Simulation summary

Q: What does r²SCAN give for hexagonal C₁₅Dy₁₂Mn₅ [P-62m]?
A: The V/N is 14.9 Å^3/atom.

Q: What does revTPSS give for hexagonal cesium manganese bromide [P6₃/mmc]?
A: The V/N is 33.5 Å^3/atom.
As measured, it has a volume of 32.76 Å³/atom (diffraction).

Q: What does r²SCAN give for orthorhombic Ge₃La₄Si [Pmm2]?
A: The V/N is 26.7 Å^3/atom.

Task: estimate the r²SCAN result for tetragonal Al₃CoRh₂ [P4/mmm].
Answer: V/N 12.6 Å^3/atom

Q: What does r²SCAN give for trigonal H₈Mg₂RuYb [P-3m1]?
A: The V/N is 9.3 Å^3/atom.

Task: estimate the r²SCAN+rVV10 result for orthorhombic InSbTe [Pnma].
Answer: V/N 33.4 Å^3/atom

Q: What does r²SCAN give for trigonal C₅Ta₄Yb₂ [P-3m1]?
A: The V/N is 13.3 Å^3/atom.

Task: estimate the DFT-LDA result for monoclinic Al₃GeSc₂Si [Cm].
Answer: V/N 16.4 Å^3/atom

Task: estimate the r²SCAN+rVV10 result for monoclinic Bi₃LaSe₆ [P2₁/m].
Answer: V/N 29.2 Å^3/atom

Task: estimate the r²SCAN+U result for trigonal FeO₆PuSr [P-31c].
Answer: V/N 14.7 Å^3/atom

Q: What does r²SCAN give for orthorhombic Fe₁₃Si₃ [Amm2]?
A: The V/N is 11.6 Å^3/atom.

Task: estimate the r²SCAN result for tetragonal MoNi₈ [I4/mmm].
Answer: V/N 10.9 Å^3/atom

Q: What does rVV10 give for As4Se3Te3 [Cm] (-1% biaxial strain in the (100) plane)?
A: The V/N is 26.9 Å^3/atom.

Task: estimate the r²SCAN+rVV10 result for Y6VBi2 [P-62m].
Answer: V/N 29.1 Å^3/atom

Q: What does r²SCAN give for LiPd2Sn2 [P-3m1]?
A: The V/N is 18.8 Å^3/atom.

Q: What does r²SCAN give for tetragonal Lu₂NbO₈Ta [I-4]?
A: The V/N is 11.9 Å^3/atom.

Task: estimate the WC result for orthorhombic AlLaO₈Ta₂ [Cmmm].
Answer: V/N 12.4 Å^3/atom

Task: estimate the N12 result for tetragonal Nb₂Si₂TiZr [I4mm].
Answer: V/N 16.9 Å^3/atom

Q: What does r²SCAN+D3(BJ) give for hexagonal Bi₂S₉Si₃ [P6₃/m]?
A: The V/N is 25.8 Å^3/atom.

Task: estimate the GGA-PBEsol result for rhombohedral AgAu₃In₄ [R3].
Answer: V/N 20.6 Å^3/atom

Q: What does r²SCAN give for trigonal Cr₂FePdPtTe₄ [P3m1]?
A: The V/N is 24.9 Å^3/atom.

Q: What does r²SCAN give for Pt2PdAl [P4/mbm]?
A: The V/N is 14.8 Å^3/atom.

Q: What does r²SCAN give for Ti8N7 [C2/m]?
A: The V/N is 10.1 Å^3/atom.

Task: estimate the GGA-PBEsol result for Hf2ZrTiSi4 [Pm] (-3% uniaxial strain along [100]).
Answer: V/N 16.1 Å^3/atom